[r²SCAN] cubic MgMnNi4 (space group F-43m): mass density = 7.01 g/cc, E_compound − E_competing phases = 36 meV per atom, atomization energy per atom = 4.09 eV per atom, density of states at the Fermi energy = 0.74 per eV per atom
[r²SCAN] trigonal Ba3Sc2HfO9 (space group P-3m1), (0001)-oriented surface, Sc-terminated, with BaO3 beneath: work function = 1.93 eV
[r²SCAN+rVV10] tetragonal Sn(101) with a bcc Cs(110) overlayer: work of separation (WoS) = 0.825 J/m2, shortest interfacial contact distance = 3.66 angstrom, contact potential difference (CPD) = -2.10 eV
[r²SCAN+rVV10] monoclinic AuSiNS (space group P2_1/c): mean atomic volume = 16.8 Å³ per atom
[r²SCAN] tetragonal Fe2CoPt (space group P4/mmm): imaginary part of the interband dielectric function at 3 eV = 17, imaginary part of the interband dielectric function at 5 eV = 6.1
[r²SCAN] monoclinic Ti2Nb4Zn3C3 (space group C2/c): Ti 3d orbital occupancy per atom = 2.9, occupied Ti 3d band center relative to the Fermi level = -2.18 eV, Nb 4d orbital occupancy per atom = 4.2, occupied Nb 4d band center relative to the Fermi level = -2.76 eV, Zn 3d orbital occupancy per atom = 9.9, occupied Zn 3d band center relative to the Fermi level = -6.81 eV
[r²SCAN] TiRhCuGa (space group F-43m): elastic modulus c11 = 201 GPa, elastic modulus c12 = 170 GPa, elastic modulus c44 = 81.5 GPa
[r²SCAN] monoclinic K2Pt(H2O2)(CN)4 (space group C2/c): formation energy per atom = -0.34 eV per atom
[r²SCAN] hexagonal Ta2GeC (space group P6_3/mmc): imaginary part of the interband dielectric function at 0.5 eV = 30, imaginary part of the interband dielectric function at 0.75 eV = 35, imaginary part of the interband dielectric function at 1 eV = 40, imaginary part of the interband dielectric function at 1.25 eV = 31, imaginary part of the interband dielectric function at 1.5 eV = 28, imaginary part of the interband dielectric function at 2 eV = 21
[PET-MAD-S 1.6 (machine-learned potential)] tetragonal ordered Si2.5Ge0.5C2 (space group I-4m2): Voigt–Reuss–Hill shear modulus = 105.3 GPa, aggregate Young's modulus Y (VRH) = 264.7 GPa, elastic tensor component C11 = 346.2 GPa, elastic tensor component C12 = 64.57 GPa, elastic tensor component C13 = 128.3 GPa, elastic tensor component C33 = 299.8 GPa
[PBEsol] orthorhombic LiUFe4P4 (space group Cmmm): mean atomic volume = 12.7 Å³ per atom
[r²SCAN] tetragonal SrPd4Sn2 (space group P4_2/mnm): mean Bader charge on strontium atoms = 1.38 e, mean Bader charge on palladium atoms = -0.50 e, mean Bader charge on tin atoms = 0.31 e
[r²SCAN+U] tetragonal Rb3MnF7 (space group P4/mbm): mean atomic volume = 17.1 Å³ per atom [experiment: volume = 17.35 Å³/atom (diffraction)]
[r²SCAN+rVV10] amorphous Ge–Te–Se (24 at.% Ge, 26 at.% Te and 50 at.% Se) (remark: a learned potential made the glass; this method failed its lab check; its conductivities tend to be low): Allen-Feldman thermal conductivity at 300 K = 0.126 W/mK, thermal diffusivity at 300 K = 0.105 mm²/s
[r²SCAN+rVV10] cubic CaY3BiSe3 (space group Pm-3m): mass density = 5.96 g/cc, E_compound − E_competing phases = 55 meV per atom, atomization energy per atom = 5.07 eV per atom, density of states at the Fermi energy = 0.34 per eV per atom
[r²SCAN] Ba2Ni2Ga3 (space group C2/m): elastic modulus c11 = 101 GPa, elastic modulus c12 = 40.8 GPa, elastic modulus c13 = 27.7 GPa, elastic modulus c22 = 118 GPa, elastic modulus c23 = 50.6 GPa, elastic modulus c33 = 98.5 GPa
[r²SCAN] rhombohedral BiMg2AlO6 (space group R3): powder d_eff = 6.73 pm/V, max. d_SHG (all polarizations parallel) = 8.51 pm/V, Miller's delta = 0.198 pm/V
[r²SCAN] monoclinic Ca2Cu3Zn2 (space group C2/m): shear modulus of elasticity = 23.9 GPa, elastic modulus (E) = 63.2 GPa, Poisson's ratio = 0.32, mass density = 5.10 g/cc, bulk modulus = 57.4 GPa, universal anisotropy index (5G_V/GR + KV/KR − 6) = 2.0
[r²SCAN] Sc(TeO3)F (space group P21/m), (001) surface: surface energy per unit area = 0.65 J/m2
[r²SCAN+D3(BJ)] 3R-GaSe, -2% uniaxial strain along [1-100]: mean atomic volume = 24.3 Å³ per atom [experiment: unstrained GaSe (P63/mmc): volume = 24.13 Å³/atom (diffraction)]
[r²SCAN] TaMoIrPt (space group Pmmm): real dielectric function ε1(633 nm) = 8.1, dielectric loss factor ε″ at 633 nm wavelength = 33
[HSE06] sphalerite-type CdSe, Cd vacancy defect (remark: further charges may be stable): (-1/+2) CTL above the VBM = 0.68 eV, (-1/+2) CTL below the CBM = 0.85 eV, (-2/-1) CTL above the VBM = 0.69 eV, (-2/-1) CTL below the CBM = 0.83 eV
[r²SCAN + spin-orbit coupling] cubic Sn3As4 (space group P-43m), holes (remark: The undoped crystal's own electrons and holes change the coefficient by 10 μV/K or more up to 10¹⁹ per cm³ at 900 K, and the second set's often at heavier doping and lower temperature too. Those values hang on the gap, and on giving electrons and holes the same relaxation time. r2SCAN usually makes a gap too narrow. HSE06 gives these bands a gap of 1.09 eV): S at carrier concentration 1e+18 cm⁻³ and T = 600 K = 707 μV/K, S at carrier concentration 1e+19 cm⁻³ and T = 600 K = 512 μV/K, S at carrier concentration 1e+20 cm⁻³ and T = 600 K = 314 μV/K, S at carrier concentration 1e+21 cm⁻³ and T = 600 K = 126 μV/K
[r²SCAN+rVV10] tetragonal Bi2Cu2ScO4Se2 (space group I4/mmm): density of states at the Fermi energy including spin-orbit interaction = 0.19 per eV per atom
[r²SCAN with HSE06 band edges] orthorhombic Ba(NO3)Cl (space group Pnma), S at the Cl position: number of unpaired electrons in the +3 charge state = 0.00, number of unpaired electrons in the +2 charge state = 1, number of unpaired electrons in the +1 charge state = 0.00, number of unpaired electrons in the 0 charge state = 1, number of unpaired electrons in the -1 charge state = 0.00
[PBEsol] bridgmanite (MgSiO3): formation energy per atom = -2.79 eV per atom [experiment: formation enthalpy = -1457 kJ/mol (Mg-perovskite, 298 K)]
[r²SCAN] orthorhombic SrZnIn3 (space group Cmcm): real dielectric function ε1(633 nm) = -2.7, dielectric loss factor ε″ at 633 nm wavelength = 24
[r²SCAN+U] tetragonal Li2MgPuO4 (space group I-4m2): Pu 6d orbital occupancy per atom = 1.6, centre of gravity of the occupied Pu 6d states with respect to the top of the valence band = -4.23 eV, Pu 5f orbital occupancy per atom = 4.9, centre of gravity of the occupied Pu 5f states with respect to the top of the valence band = -1.17 eV, O 2p orbital occupancy per atom = 5.0, centre of gravity of the occupied O 2p states with respect to the top of the valence band = -3.07 eV
[r²SCAN] monoclinic CaAg11Zn (space group C2/m): mean Bader charge on calcium atoms = 1.47 e, mean Bader charge on silver atoms = -0.16 e, mean Bader charge on zinc atoms = 0.25 e
[r²SCAN shifted to the HSE06 gap] monoclinic SrZn2N2 (space group C2/m): refractive index at 589 nm at 36° to the c axis = 2.72, index of refraction along b at a wavelength of 589 nm = 2.76, refractive index n at 36° from [100] (λ = 589 nm) = 2.89
[r²SCAN] cubic ScCdPt4 (space group F-43m): mean atomic volume = 17.4 Å³ per atom
[r²SCAN+rVV10] orthorhombic CsNaTl2Cl4 (space group Imma): calculated Eg = 3.26 eV